DFT results

- Na2ThS3 (space group R-3, #148): HSEsol average volume per atom 24.4 Å3/atom
- CsLiSe2 (space group I4/mcm, #140): r²SCAN average volume per atom 33.0 Å3/atom
- Y2Au (space group Pnma, #62): r²SCAN average volume per atom 26.4 Å3/atom [expt.: volume 26.05 Å³/atom (293 K, diffraction)]
- ZnBe2Se3 (space group Imm2, #44): HSE average volume per atom 18.9 Å3/atom
- ZnInPS (space group Pmn21): HSE average volume per atom 23.0 Å3/atom
- KTaO3 (space group Pm-3m), -1% biaxial strain in the (001) plane: LAK average volume per atom 12.7 Å3/atom [expt.: unstrained KTaO3 (Pm-3m): volume 12.69 Å³/atom (298 K, diffraction)]
- SiC (space group P-6m2), -0.5% biaxial strain in the (0001) plane: rev-vdW-DF2 average volume per atom 13.7 Å3/atom [expt.: unstrained SiC (24-layer polytype, R3m): volume 10.37 Å³/atom (diffraction)]
- DyPt2Ga2 (space group P4/nmm, #129): r²SCAN average volume per atom 18.2 Å3/atom
- Pb4TeS3 (space group Pm-3m): LDA average volume per atom 27.1 Å3/atom
- CdSeO3 (space group Pnma): r²SCAN average volume per atom 13.6 Å3/atom [expt.: volume 13.43 Å³/atom (298 K, diffraction)]
- Rb2Pb2O3 (space group P42/nnm): r²SCAN+rVV10 average volume per atom 23.7 Å3/atom
- Sc3Zr (space group Pm-3m, #221): GGA-PBE average volume per atom 23.9 Å3/atom
- Ti2W5Tc (space group P4/mmm, #123): r²SCAN average volume per atom 15.6 Å3/atom
- LiAlGeO4 (space group I-4, #82): GGA-PBEsol average volume per atom 12.2 Å3/atom [expt.: LiAlGeO4 (R-3): volume 11.98 Å³/atom (diffraction)]
- ErSeI (space group Pmmn): rev-vdW-DF2 average volume per atom 34.0 Å3/atom
- α-Ca: PBE+D4 average volume per atom 41.6 Å3/atom [expt.: volume 43.63 Å³/atom (299 K, diffraction)]